First-principles data

ScFe6Sn6 in P6/mmm, (10-10) surface, ending in 2 Sn over 4 Fe and, on the other side, ending in ScFe2Sn2 over 2 Sn
functional: r2SCAN meta-GGA
mean surface energy: 1.08 J/m²
mean tensile surface stress averaged over directions: 1.0 N/m

Ca2Ga3Al5 in Ibam
functional: r2SCAN meta-GGA
density: 3.48 g/cm³

tetragonal zinc germanium phosphide (ZnGeP2) in P-4m2, No. 115, (001) biaxial strain, ε = +3%
functional: DFT (PBEsol)
remark: without LO-TO splitting
highest zone-center phonon frequency: 352 cm⁻¹
expt.: unstrained ZnGeP2 (I-42d): highest zone-centre phonon = 399 cm⁻¹ (optical phonon spectroscopy)

trigonal MgIr2Sn2 in P-3m1, No. 164, +1.5% biaxial strain in (11-20), no Poisson relaxation
functional: HSE06 hybrid DFT
theoretical band gap: 0.0 eV

tetragonal ErBi2O4Br in P4/mmm, No. 123
functional: r2SCAN meta-GGA
rms displacement along one axis at 0 K (Er): 0.031 Å
rms displacement along one axis at 0 K (Bi): 0.030 Å
rms displacement along one axis at 0 K (O): 0.056 Å
rms displacement along one axis at 0 K (Br): 0.051 Å

glassy SiC1.632 (density 2.567 g/cm³)
functional: r2SCAN+rVV10
remark: a learned potential made the glass; this method failed its lab check; its conductivities tend to be low
Allen-Feldman thermal conductivity at 300 K: 1.16 W/(m K)
thermal diffusivity at 300 K: 0.592 mm²/s

monoclinic NaLa2IrO6 in P2_1/c, No. 14, (010) slab, terminated by O over O and La, from the bulk band edges
functional: r2SCAN meta-GGA
surface ionization energy: 4.5 eV

trigonal CdBi2O6 in P-31m, No. 162
functional: HSE06 hybrid DFT
theoretical smallest direct gap: 1.514 eV

carbon dioxide-III, (010) biaxial strain, ε = +2.25%
functional: rVV10
volume: 14 Å³ per atom
expt.: unstrained CO2 (Pa-3): volume = 14.82 Å³/atom (150 K, diffraction)

monoclinic BaGa2Ge2O8 in P2_1/c, No. 14, La incorporated on the Ba sublattice
functional: r2SCAN with HSE06 band edges
remark: further charges may be stable
unpaired electrons (charge +1): 0.00
unpaired electrons (charge 0): 1

monoclinic NaCuCoO4 in P2/m, No. 10
functional: r2SCAN+U
field gradient Vzz (Na): -1.20 ×10²¹ V/m²
field gradient's asymmetry (Na): 0.31
quadrupole coupling size (Na): 3.02 MHz
highest NQR line (Na): 1.53 MHz
field gradient Vzz (Cu): -0.41 ×10²¹ V/m²
field gradient's asymmetry (Cu): 0.54

glassy ZTO (Sn:Zn = 76:24)
functional: r2SCAN+rVV10
remark: a learned potential made the glass
mean Born charge (O): -2.08 e
mean Born charge (Sn): 4.11 e
mean Born charge (Zn): 2.26 e

monoclinic Se2S in P2_1, No. 4
functional: r2SCAN and r2SCAN+rVV10
largest Pockels coefficient: 7.11 pm/V
largest n3r: 99.3 pm/V
largest n3r over the permittivity along the field: 14.5 pm/V

orthorhombic Ca5MgZn6 in Immm, No. 71
functional: r2SCAN meta-GGA
reflectance (450 nm): 59 %
reflectance (550 nm): 57 %
reflectance (633 nm): 57 %
reflectance (650 nm): 60 %

cubic Zn4P6ON12 in I-43m, No. 217, S incorporated on the N sublattice
functional: r2SCAN with HSE06 band edges
remark: further charges may be stable
transition level above valence band (+1/-1): 3.79 eV
transition level below conduction band (+1/-1): 0.84 eV

cubic MnCoCuZn in F-43m, No. 216
functional: r2SCAN meta-GGA
log moment slope with log volume: 0.49
hydrostatic bulk modulus: 140 GPa

CsRbMgCdSb2 in Pm, 2 + 2 superlattice
functional: r2SCAN meta-GGA
formation energy: -0.6 eV per atom

NaICl3 in C2/m
functional: r2SCAN+rVV10
energy above hull: 36 meV/atom
cohesive energy: 2.32 eV/atom
density: 3.24 g/cm³
formation energy with spin-orbit coupling: -1.018 eV/atom

SnSF2 in P-1
functional: r2SCAN+rVV10
volume: 19 Å³ per atom

tetragonal ScSb2 in I4/mcm, No. 140
functional: r2SCAN meta-GGA
lowest optical phonon at the zone centre (negative if imaginary): 36.59 cm⁻¹

monoclinic LaAsP4 in P2_1/m, No. 11, T/K = 600
functional: r2SCAN meta-GGA
lattice thermal conductivity (a): 1.4 W/(m K)
lattice thermal conductivity (b): 2.7 W/(m K)
lattice thermal conductivity (c): 2.2 W/(m K)

DyCu4Hg in F-43m
functional: r2SCAN meta-GGA
bulk modulus: 122 GPa

cubic La3Mg in Pm-3m, No. 221
functional: r2SCAN meta-GGA
states at the Fermi level: 1.12 per eV per atom

hexagonal NaFeH3 in P6_3/mmc, No. 194, (11-20) slab, slab thickness = 7.5 Å
functional: HSE06 hybrid DFT
remark: doubtful: the cells may be in different spin or electronic states, so their differences needn't come from the stated change
net magnetic moment: 0.4 μB per atom